Calculated properties

r2SCAN gives LiSc5S8 (F-43m) a volume of 21.7 Å³ per atom.
r2SCAN gives Co2NiGe (P4/mmm) a volume of 11.4 Å³ per atom.
PET-OMat-S (machine-learned potential) predicts that Zr4CuPdAs6 (I-42m) has a volume of 19.0 Å³ per atom.
Experimentally, Y2C (R-3m) has a volume of 22.71 Å³/atom (diffraction). PBE predicts that Y2C electride (R-3m) has a volume of 23.0 Å³ per atom.
r2SCAN predicts that Nb2Au (I4/mmm) has a volume of 17.6 Å³ per atom.
r2SCAN predicts that RbPdInF6 (C2) has a volume of 19.0 Å³ per atom.
As measured, SnSe (Fm-3m) has a volume of 27.27 Å³/atom (diffraction). r²SCAN+rVV10 predicts that tin monoselenide (SnSe) (P4_12_12) has a volume of 26.7 Å³ per atom.
HSE06 predicts that TaNbAsBi (Pc) has a volume of 19.9 Å³ per atom.
SevenNet-0 (machine-learned potential) predicts that CsVCl6 (F-43m) has a volume of 34.2 Å³ per atom.
r2SCAN gives Sc8Si3Te4S (R-3m) a volume of 22.7 Å³ per atom.
PET-OMat-S (machine-learned potential) gives Zn2NI (Pnma) a volume of 20.4 Å³ per atom.
As measured, unstrained C8H7BrO2 (P-1) has a volume of 10.70 Å³/atom (173 K, diffraction). r²SCAN+D3(BJ) gives C8H7BrO2 (P-1) (biaxially strained by +1% in the (001) plane) a volume of 10.5 Å³ per atom.